crystal & symmetry & system & experiment & method & remark & result \\
\hline
HgCoC4N4Se4 & I-4 & +0.8% biaxial strain in the (001) plane & unstrained HgCoC4N4Se4 (I-4): volume 21.00 Å³/atom (213 K, diffraction) & PET-OMat-S+D3(BJ) (machine-learned potential) & doubtful: it relaxed to a cell whose proportions differ from the given one's by over 8% & mean atomic volume 21.1 Å³ per atom \\
monoclinic BeHgZn₈Se₆Te₄ & C2, no. 5 & - & - & HSE & - & density ρ 5.653 g/cm^3; mean nearest-neighbour (NN) spacing 2.477 Å; unit-cell parameter a 5.887 Å; b 29.11 Å; lattice constant c 5.886 Å; β (conventional cell) 90.18 deg \\
monoclinic PtGe₂Se₆ & C2/m, no. 12 & - & - & r2SCAN+D4 & - & density ρ 6.56 g/cm^3; energy above the convex hull of competing phases 43 meV/atom \\
tetragonal CaScTiIr₂ & I4̄m2, no. 119 & - & - & r²SCAN & - & 11 component of the elastic stiffness tensor in Voigt notation 145 GPa; 12 component of the elastic stiffness tensor in Voigt notation 99.7 GPa; 13 component of the elastic stiffness tensor in Voigt notation 95.0 GPa; 33 component of the elastic stiffness tensor in Voigt notation 211 GPa; 44 component of the elastic stiffness tensor in Voigt notation 30.7 GPa; 66 component of the elastic stiffness tensor in Voigt notation 60.4 GPa \\
6H-Ba₃CaIr₂O₉ & C2/c, no. 15 & neutral vacant Ca site (Va_Ca), Ca-rich & - & r²SCAN & - & defect formation energy 6.97 eV \\
orthorhombic KCr₃S₃ & Fmmm, no. 69 & - & - & r²SCAN & - & smallest principal value of ħω_p 0.65 eV; intermediate principal plasma energy normalized to the largest 1; flat-surface absorptance averaged over the solar spectrum 70 %; luminous transmittance in daylight (200 nm film) 2 %; negative of the ratio of the real to the imaginary part of the permittivity at 555 nm 0.00; optical reflectivity at a wavelength of 555 nm 20 % \\
trigonal SrCaLi₂P₂ & P3̄m1, no. 164 & - & - & GGA-PBEsol & - & lowest optical phonon frequency at Γ (imaginary shown as negative) 110.0 1/cm; orientationally averaged electronic relative permittivity ε_r,∞ 8.601; directionally averaged long-wavelength refractive index 2.933 \\
monoclinic Cr₂Te₄O₁₁ & P2₁/c, no. 14 & - & - & r2SCAN+U & - & CBM effective mass 7.20 m_e \\
monoclinic ordered Sn₀.₂Ge₀.₂Si₀.₆ & C2/m, no. 12 & - & - & GGA-PBEsol & doubtful: the gap is so narrow that the bands may be inverted & hole conductivity effective mass (directional harmonic mean) 0.141 m_e \\
trigonal LiTlPtF₆ & P3̄1c, no. 163 & - & - & HSE & - & computed band gap 4.15 eV \\
orthorhombic Ba₂OF₂ & Ibam, no. 72 & - & - & r²SCAN & - & CBM effective mass 0.52 m_e \\
MgCu2-type erbium dialuminide & - & (110)-oriented surface, terminated by a half-occupied layer of Al, with ErAl beneath & - & r²SCAN & - & tensile surface stress τ averaged over in-plane directions 0.8 N/m \\
tetragonal ZrMoN & P4/nmm, no. 129 & - & - & r²SCAN & - & R(450 nm) 48 %; R(550 nm) 41 %; R(633 nm) 43 %; R(650 nm) 45 % \\
rhombohedral Mg₂Ni₃Zn & R3̄m, no. 166 & - & - & r²SCAN & - & E_f -0.21 eV/atom \\
monoclinic Na₂Cu(SO₄)₂·6H₂O & P2₁/c, no. 14 & - & - & r2SCAN shifted to the HSE06 gap & - & b-axis refractive index at 589 nm 1.47; refractive index at 589 nm for light polarized at 4° to a 1.47; index of refraction at 589 nm almost perpendicular to the ab-plane 1.48 \\
amorphous Sb39Ag5Se56 & - & - & - & r2SCAN+rVV10 & a learned potential made the glass; this method failed its lab check; its conductivities tend to be low & k_AF (T = 600 K) 0.179 W/(m·K) \\
monoclinic ordered AlGe₀.₅Si₀.₅ & Cm, no. 8 & - & - & PET-MAD-S 1.6 (machine-learned potential) & without LO-TO splitting & highest Γ-point phonon frequency 310 1/cm \\
monoclinic BaRh₂Si₉ & C2/c, no. 15 & P incorporated on the Si sublattice (P_Si), site 4e at 0 0.75 0.25, in the growth that favours it most & - & r2SCAN with HSE06 band edges & further charges may be stable & defect formation energy of the +1 charge state for E_F at the valence band edge 0.49 eV; defect formation energy of the 0 charge state for E_F at the valence band edge 0.82 eV \\
monoclinic La₄N₂Te₃ & C2/m, no. 12 & at 600 K & - & r2SCAN+rVV10 & - & lattice thermal conductivity κ_L 1.0 W/(m·K); lattice thermal conductivity κ_pure of isotopically pure material 1.0 W/(m·K); κ_L at 100 nm grain size 0.93 W/(m·K); lattice thermal diffusivity α_L 0.74 mm²/s; ρc_v 1.41 MJ/(m³ K); anharmonic phonon line width in % of frequency (heat-capacity-weighted average) 3.7 \\
tetragonal CrRh₂Pd & P4/mmm, no. 123 & - & - & r²SCAN & - & mean atomic volume 13.8 Å³ per atom \\
tetragonal HfZr₂TiN & P4/mmm, no. 123 & - & - & r²SCAN & - & R(450 nm) 45 %; R(550 nm) 49 %; R(633 nm) 51 %; R(650 nm) 52 % \\
tetragonal MnNi₆Ge & P4/mmm, no. 123 & - & - & r²SCAN & - & 11 component of the elastic stiffness tensor in Voigt notation 348 GPa; 12 component of the elastic stiffness tensor in Voigt notation 82.8 GPa; 13 component of the elastic stiffness tensor in Voigt notation 158 GPa; 33 component of the elastic stiffness tensor in Voigt notation 279 GPa; 44 component of the elastic stiffness tensor in Voigt notation 128 GPa; 66 component of the elastic stiffness tensor in Voigt notation 49.9 GPa \\
orthorhombic Ca₂MgSb₂ & Cmc2₁, no. 36 & - & - & r2SCAN + spin-orbit coupling & The undoped crystal's own electrons and holes change the coefficient by 10 μV/K or more up to 10¹⁸ per cm³ at 900 K, and the second set's often at heavier doping and lower temperature too. Those values hang on the gap, and on giving electrons and holes the same relaxation time. r2SCAN usually makes a gap too narrow. HSE06 gives these bands a gap of 0.85 eV & undoped Seebeck coefficient at 900 K in the density-of-states scattering model -112 uV/K \\
trigonal KRuTeO₆ & P312, no. 149 & neutral Ru interstitial (Ruᵢ), 27-atom cell & - & r²SCAN & not the ground state & maximum displacement of a host atom from its unrelaxed position 0.212 Å \\
rhombohedral Sc₆TeO₁₂ & R3̄, no. 148 & Sc interstitial (Scᵢ), in the growth that favours it most & - & r2SCAN with HSE06 band edges & further charges may be stable & energy of defect formation with the Fermi level at the gap centre 4.45 eV \\
orthorhombic BaCuSnSb & Cmcm, no. 63 & (100)-oriented surface, 11.8 Å film & - & r²SCAN & - & surface energy 0.71 J/m2 \\
monoclinic BiZnF₅ & C2/c, no. 15 & - & - & r²SCAN & - & energy spacing of the two uppermost valence bands 0.59 eV \\
PbCd5Te3S3 & P1 & - & - & PBE0 & - & computed band gap 2.60 eV \\
rhombohedral K₃PO₃S & R3c, no. 161 & - & - & r²SCAN & - & energy above the convex hull 12 meV/atom; cohesive energy of the solid 4.29 eV/atom; density ρ 2.33 g/cm^3 \\
tetragonal Ga₂Sn₂O₇ & I4/m, no. 87 & (310)-oriented surface & - & r²SCAN & - & surface energy 1.19 J/m2 \\
tetragonal TaPt₉In₂ & P4/mmm, no. 123 & neutral vacant In site (Va_In), In-rich & - & r²SCAN & - & formation energy before geometry optimization 3.07 eV \\
orthorhombic Ta₃Nb₃W₄Mo₄ & Cmmm, no. 65 & - & - & HSE & - & mean atomic volume 16.5 Å³ per atom \\